Calculated properties

At the r2SCAN+rVV10 level, Pm-3m LaZn(100) on Fm-3m NdSe(100) shows an interface separation energy of 1.46 J/m², a shortest interatomic distance across the interface of 2.61 Å and a work function difference (LaZn minus NdSe) of 1.48 eV.

According to BEEF-vdW, As2 K3 S8 Sm1 (C2/c, monoclinic) (remark: 4f levels left out) has a theoretical electronic band gap of 1.71 eV. Measurements on it find a band gap of 2.2 eV (UV/vis/NIR spectroscopy).

According to r2SCAN, BaCa2Al (P4mm) has an electric field gradient V_zz at Ba of -5.24 ×10²¹ V/m², a η of the EFG at Ba of 0.00, a magnitude of C_Q(Ba) of 29.9 MHz, a highest NQR transition frequency for Ba of 14.9 MHz, an electric field gradient V_zz at Al of -1.09 ×10²¹ V/m² and a η of the EFG at Al of 0.00.

At the HSE06 level, Zr on Al's site next to a vacancy of Al in wurtzite AlN (P63mc) shows a (-2/-1) defect level above the top of the valence band of 2.42 eV and a (-2/-1) defect level below the bottom of the conduction band of 3.18 eV.